DFT results

crystal & space group & case & method & result & lab value \\
\hline
Cu2CdGeTe3S & Cm & - & r²SCAN & max. principal κL (300 K, BTE, r2SCAN) 4.22 W/m-K & - \\
orthorhombic ZnGeP2 (ZGP) & No. 33 & temperature: 300 & r²SCAN & max. principal κL (300 K, BTE, r2SCAN) 39.22 W/m-K; lattice contribution to the thermal conductivity at room temperature (directional average, single isotope per element, r2SCAN + BTE) 41.31 W/m-K; 4ph scattering rate Γ_4ph normalised by the total rate for heat-carrying modes at room temperature (BTE with r2SCAN force constants) 8.8 %; mean free path above which phonons carry half of the heat at room temperature (Boltzmann transport, r²SCAN) 540.1 nm; r2SCAN phonon thermal conductivity in the a direction at room temperature from Boltzmann transport theory 39.22 W/m-K; b-axis lattice thermal conductivity at room temperature from the Boltzmann transport equation with r2SCAN 37.42 W/m-K & ZnGeP2 (I-42d): thermal conductivity = 35 W/(m K) (in the basal plane, 300 K) \\